| crystal | space group | case | experimental value | functional | result |
|---|---|---|---|---|---|
| monoclinic wolframite ScNbO₄(001) surface | - | 10.1-Å-thick slab | bulk ScNbO4 (monoclinic wolframite-type, P2/c): band gap = 4.8 eV (powder, UV-vis diffuse reflectance) | HSE06 hybrid DFT | calculated bandgap 4.58 eV |
| YCoSn₂ | Cmcm | - | - | r2SCAN meta-GGA | maximum atomic magnetic moment μ_max 0.95 μ_B; magnetization 0.00 T; magnitude of the spin polarisation P at the Fermi energy 0.0 % |
| Lu₄I₅Cl₇ | C2 | - | - | r2SCAN+rVV10 | calculated density 3.71 g/cm^3; ΔE vs. competing phases 50 meV atom⁻¹; atomisation energy per atom 4.29 eV/atom |
| SrCdSbH | P3m1 | - | - | DD-r2SCANH with spin-orbit coupling | bandgap difference (lowest direct − fundamental, DD-r2SCANH) 0.17 eV |
| TiZr₃N₄ | I4/mmm | - | - | DFT (PBEsol) | DOS within ~0.2 eV of E_F 0.367 states/eV per atom |
| Na₂GeO₂Te | Cc | - | - | r2SCAN meta-GGA | heat of formation -1.45 eV/atom |
| ErMnSi | Pnma | - | - | r2SCAN meta-GGA | mean atomic volume 18.5 Å^3/atom |
| LiSrP | Pnma | - | - | r2SCAN+rVV10 | total (electronic + ionic) dielectric constant 17.1 |